stibioclaudetite (SbAsO3) [P21/c] was studied in r²SCAN+rVV10, where its rms displacement at 298 K (Sb, a) equals 0.103 Å, its rms displacement at 298 K (Sb, b) equals 0.119 Å, its rms displacement at 298 K (Sb, c) equals 0.108 Å, its rms displacement at 298 K (As, a) equals 0.103 Å, its rms displacement at 298 K (As, b) equals 0.106 Å and its rms displacement at 298 K (As, c) equals 0.098 Å.

A missing S atom (v_S) in Ga2SiS [I-42d] was studied in r²SCAN with HSE06 band edges (remark: further charges may be stable), where its zero phonon line (hole capture at charge -2) equals 1.11 eV, its relaxation energy (hole capture at charge -2) equals 0.22 eV, its mean phonon energy (hole capture at charge -2) equals 16 meV, its lower bound on the Huang Rhys factor (hole capture at charge -2) equals 13.8, its classical barrier to nonradiative capture (hole capture at charge -2) equals 0.88 eV and its emission peak if radiative (hole capture at charge -2) equals 0.89 eV.

WMo2Se6 [P3m1] was studied in DFT-r2SCAN, where its powder d equals 4.22 pm/V, its largest d with pump and harmonic polarised alike equals 6.17 pm/V and its Miller ratio equals 0.003 pm/V.

Within r²SCAN+U+rVV10, Mn2Sb3O6Cl [P2/c] is found to have a volume of 16.6 Å³ per atom. When Mn2Sb3O6Cl (P2/c) is measured, the volume is 16.91 Å³/atom (293 K, diffraction).

Within r²SCAN+rVV10, monolayer HfSe2 on 1T-TaSe2 is found to have a unrelaxed work of separation of 0.260 J/m², a spacing of 3.391 Å and a work function of the contact of 4.848 eV.

CuPt-ordered Ga2AsP was studied in r²SCAN shifted to the HSE06 gap, where its refractive index at 589 nm (across c) equals 3.55 and its refractive index at 589 nm (along c) equals 3.53.

CrMnAu2 [I-4m2] was studied in DFT-r2SCAN, where its sizes of spin moments (with spin-orbit coupling, Cr) equals 3.68 μB, its sizes of spin moments (with spin-orbit coupling, Mn) equals 4.09 μB and its net spin moment (with spin-orbit coupling) equals 0.14 μB per formula unit.

Within DFT-r2SCAN, antiperovskite Sm3InN is found to have a permittivity at 633 nm (ε1) of 5.5 and a permittivity at 633 nm (ε2) of 35.

Pb3Ge5 [Amm2] was studied in SCAN, where its density of states within about 0.2 eV of the Fermi level equals 0.180 states/eV per atom.

Within r²SCAN+rVV10, CsRbCa2P2 [P4mm] is found to have a field gradient Vzz (Cs) of -3.40 ×10²¹ V/m², a field gradient's asymmetry (Cs) of 0.00, a quadrupole coupling size (Cs) of 0.282 MHz, a highest NQR line (Cs) of 0.060 MHz, a field gradient Vzz (Rb) of -2.04 ×10²¹ V/m² and a field gradient's asymmetry (Rb) of 0.00.

Within PBEsol+DMFT, Rh3Ga [I4/mmm] is found to have a largest lasting moment of a d shell in the paramagnet of 0.122 μB, a largest instantaneous moment of a d shell of 1.284 μB and a mass enhancement of the quasiparticles of 1.184.

Within BEEF-vdW, La4AgZn2Al [C2/m] (C2/m ordered phase) is found to have a density of states within about 0.4 eV of the Fermi level of 0.952 states/eV per atom.

Within r²SCAN + SOC, holes in the valence band of BaZrO3 [R-3c] is found to have a Seebeck coefficient at 300 K (doping 1e+18 per cm³) of 748 μV/K, a Seebeck coefficient at 300 K (doping 1e+19 per cm³) of 550 μV/K, a Seebeck coefficient at 300 K (doping 1e+20 per cm³) of 353 μV/K and a Seebeck coefficient at 300 K (doping 1e+21 per cm³) of 164 μV/K.

Within r²SCAN+rVV10, cubic MgSe2(110) deposited on cubic La2O3(110) is found to have a work of separation of 0.81 J/m², a shortest distance across of 1.76 Å and an interface dipole of 2.04 eV.

Within DFT-r2SCAN, CsV3O8 [P21/m] (at 600 K) is found to have a median speed (heat carriers along the worst direction) of 1.4 km/s and a median lifetime (heat carriers along the worst direction) of 5.0 ps.

HgMoO4 [C2/c] ([100] axis strained by +2.4%, remaining dimensions unchanged) was studied in DFT-PBEsol, where its energy relative to the unstrained cell equals 5.653 meV/atom and its uniaxial stress, positive in tension equals 5.426 GPa.

Zn4AsNBr2 [I-4] was studied in DFT-r2SCAN, where its mean Bader basin volume (Zn) equals 15.1 Å³, its mean Bader basin volume (As) equals 28.1 Å³, its mean Bader basin volume (N) equals 15.5 Å³ and its mean Bader basin volume (Br) equals 32.8 Å³.

Within DFT-r2SCAN, Zr5Pt [Cm] is found to have a width of hyperbolic range of 0.00 eV and a mean interband ε2 from 800 to 2500 nm of 53.

NaNd3GeS7 [P6_3] was studied in DFT-r2SCAN, where its shear modulus equals 35.5 GPa, its Young's modulus equals 90.5 GPa, its Poisson ratio equals 0.28, its density equals 4.67 g/cm³, its hydrostatic bulk modulus equals 67.3 GPa and its universal anisotropy index equals 0.27. In experiments on it, the density is 4.905 g/cm³ (hexagonal, single crystal, calculated from X-ray cell).

Within DFT-r2SCAN, ScVRu2 [P4/mmm] is found to have an elastic constant (C11) of 394 GPa, an elastic constant (C12) of 111 GPa, an elastic constant (C13) of 120 GPa, an elastic constant (C33) of 334 GPa, an elastic constant (C44) of 85.0 GPa and an elastic constant (C66) of 79.0 GPa.

Within DFT-r2SCAN, Gd3NbO7 [P-1] is found to have a bulk modulus of 160 GPa.

MgCdTi2O6 [R3] was studied in DFT-HSE06, where its computed band gap equals 4.84 eV.

Within r²SCAN+rVV10, Ni(111) on Si-ended Mo5Si3(110) (W5Si3 structure) (remark: this method failed its lab check) is found to have a work of separation of 4.50 J/m², a work of adhesion (at most twice the metal's surface energy) of 4.50 J/m² and a contact angle of 35 degrees.

Within r²SCAN shifted to the HSE06 gap, TaVCo2Sn2 [Pm] is found to have a computed onset above band gap of 0.32 eV, an onset of direct absorption at 10 per μm of 1.82 eV, a direct absorption at 589 nm of 80 per μm and an efficiency of an ideal solar cell 0.5 μm thick by direct absorption of 23.7 %.